Computed values

Crystal, Space group, System, Method, Remark, Result, observed
Ru2CoNiAl4, P4/mmm, -, MACE-MPA-0 (machine-learned potential), -, frequency of the lowest Γ-point optical mode (negative values denote imaginary frequencies) 133.7 1/cm, -
Fe3Se4, Fd-3m, -, PBEsol, not the ground state, frequency of the lowest Γ-point optical mode (negative values denote imaginary frequencies) -70.36 1/cm, -
Zr3S2Se4, R3, -, HSE06+D3, -, frequency of the lowest Γ-point optical mode (negative values denote imaginary frequencies) 65.32 1/cm, -
ZrMo3CN3, P3m1, -, PBEsol, -, frequency of the lowest Γ-point optical mode (negative values denote imaginary frequencies) 132.3 1/cm, -
Cu2CdGeSe3Te, Cm, -1% uniaxial strain along [010], PBEsol, -, frequency of the lowest Γ-point optical mode (negative values denote imaginary frequencies) 43.07 1/cm, -
wurtzite MgTe, P6_3mc, -, PET-OMAD-S+D3(BJ) (machine-learned potential), -, "frequency of the lowest Γ-point optical mode (negative values denote imaginary frequencies) 26.25 1/cm; lattice thermal conductivity at 300 K, averaged over x, y and z 6.425 W/(m·K); κL perpendicular to c at 300 K 6.091 W/(m·K); c-axis phonon thermal conductivity κph at T = 300 K 7.093 W/(m·K); average κL at 300 K (isotopically pure) 6.623 W/(m·K)", -
AlGaTe3, Cc, "ε_biax = +2% in the (100) plane, all other strains zero", HSE12s, -, frequency of the lowest Γ-point optical mode (negative values denote imaginary frequencies) 37.19 1/cm, -
Zr4InSiC2, P-6m2, -, PBEsol, -, frequency of the lowest Γ-point optical mode (negative values denote imaginary frequencies) 72.61 1/cm, -
TaMoRuPt, Ama2, -, PBEsol, -, frequency of the lowest Γ-point optical mode (negative values denote imaginary frequencies) 49.03 1/cm, -
Nb2NiSb, P2_1/m, -, PBEsol, -, frequency of the lowest Γ-point optical mode (negative values denote imaginary frequencies) 66.64 1/cm, -
Hf2NbV5S12, P1, +2.4% isotropic strain within the (001) plane, MACE-MPA-0 (machine-learned potential), -, frequency of the lowest Γ-point optical mode (negative values denote imaginary frequencies) 50.70 1/cm, -
Al2B2P3As, P3m1, -, HSE06, -, frequency of the lowest Γ-point optical mode (negative values denote imaginary frequencies) 67.39 1/cm, -
rock-salt InAs, Fm-3m, "-4.5% uniaxial strain along [110], other dimensions held", GFN1-xTB (tight binding), -, frequency of the lowest Γ-point optical mode (negative values denote imaginary frequencies) 197.1 1/cm, -
Ta2Al3Sn, Fmmm, -, PBEsol, -, frequency of the lowest Γ-point optical mode (negative values denote imaginary frequencies) 34.10 1/cm, -
InGa4AlSb6, P3m1, -4.5% uniaxial strain along [11-20], MACE-MPA-0 (machine-learned potential), -, frequency of the lowest Γ-point optical mode (negative values denote imaginary frequencies) 25.84 1/cm, -
ordered In0.2Al0.8N, I-4m2, -, PBEsol, -, "frequency of the lowest Γ-point optical mode (negative values denote imaginary frequencies) 116.9 1/cm; orientationally averaged electronic relative permittivity εr,∞ 5.231; isotropically averaged refractive index n(λ → ∞) 2.287; double refraction (ne − no) 0.016", "In0.2Al0.8N (alloy, P63mc): electronic permittivity = 4.8 (film, along c, 300 K, spectroscopic ellipsometry), size of the birefringence = 0.068 (film, at 413 nm, optically positive, spectroscopic ellipsometry)"
GaAl2PAs2, I-4m2, -, PBEsol, -, "frequency of the lowest Γ-point optical mode (negative values denote imaginary frequencies) 77.61 1/cm; orientationally averaged electronic relative permittivity εr,∞ 10.19; lattice thermal conductivity at 300 K, averaged over x, y and z 28.16 W/(m·K); κL perpendicular to c at 300 K 32.17 W/(m·K); average κL at 300 K (isotopically pure) 28.55 W/(m·K); isotropically averaged refractive index n(λ → ∞) 3.193", -
1T-TaS2, -, under uniaxial strain of +1.2% in the [11-20] direction, optB88-vdW, -, frequency of the lowest Γ-point optical mode (negative values denote imaginary frequencies) 206.2 1/cm, -
SrCa2Tl2As4, C2/m, with the lattice vectors of SrCa2In2As4, PET-OMat-S (machine-learned potential), -, frequency of the lowest Γ-point optical mode (negative values denote imaginary frequencies) 39.53 1/cm, -
GdTaO4, P2/c, -2% isotropic strain within the (001) plane, PBEsol, -, frequency of the lowest Γ-point optical mode (negative values denote imaginary frequencies) 109.9 1/cm, -
CaAg3Ga2, Cmmm, +1% isotropic strain within the (001) plane, MACE-MPA-0 (machine-learned potential), -, frequency of the lowest Γ-point optical mode (negative values denote imaginary frequencies) 27.47 1/cm, -
LaZrZnCd, I4/mmm, -, HSE06, -, frequency of the lowest Γ-point optical mode (negative values denote imaginary frequencies) 48.11 1/cm, -
α-TeO2, P4_12_12, "ε = +2.4% along [100], all other strain components zero", PBEsol, -, "frequency of the lowest Γ-point optical mode (negative values denote imaginary frequencies) 63.24 1/cm; orientationally averaged electronic relative permittivity εr,∞ 5.912; isotropically averaged refractive index n(λ → ∞) 2.432", "unstrained TeO2 (P41212): refractive index = 2.26 (at 633 nm); unstrained TeO2 (alpha, tetragonal paratellurite, P41212): electronic permittivity = 5.38 (single crystal, along c, 300 K, FT-IR reflectance)"
LiNiBr4, I-4, -, r2SCAN, not the ground state, frequency of the lowest Γ-point optical mode (negative values denote imaginary frequencies) 37.71 1/cm, -
Mg3MoP4, Pmn2_1, -, PBEsol, -, frequency of the lowest Γ-point optical mode (negative values denote imaginary frequencies) 45.21 1/cm, -
Cs2Ag2TiS4, C222, -, HSE06, -, frequency of the lowest Γ-point optical mode (negative values denote imaginary frequencies) 17.29 1/cm, -
arsenopyrite-type IrN2, -, +2.4% isotropic strain within the (010) plane, PBEsol, -, frequency of the lowest Γ-point optical mode (negative values denote imaginary frequencies) 166.7 1/cm, -
Sr2Co2GaGe, P4mm, -, SevenNet-l3i5 (machine-learned potential), -, frequency of the lowest Γ-point optical mode (negative values denote imaginary frequencies) 71.73 1/cm, -
Sc2BaSnO6, R3, -, r2SCAN, -, "frequency of the lowest Γ-point optical mode (negative values denote imaginary frequencies) 106.7 1/cm; orientationally averaged electronic relative permittivity εr,∞ 4.263; isotropically averaged refractive index n(λ → ∞) 2.065; double refraction (ne − no) -0.073", -
IrCr2SbO8, Cmmm, -, MACE-MPA-0 (machine-learned potential), -, frequency of the lowest Γ-point optical mode (negative values denote imaginary frequencies) 108.2 1/cm, -
LiAg3I4, I-42m, +2% isotropic strain within the (001) plane, r2SCAN, -, "frequency of the lowest Γ-point optical mode (negative values denote imaginary frequencies) 25.73 1/cm; orientationally averaged electronic relative permittivity εr,∞ 4.129; isotropically averaged refractive index n(λ → ∞) 2.032; double refraction (ne − no) -0.031", -
Pb3Ge3S2Se2Te2, Cm, -, PBEsol, -, frequency of the lowest Γ-point optical mode (negative values denote imaginary frequencies) -46.33 1/cm, -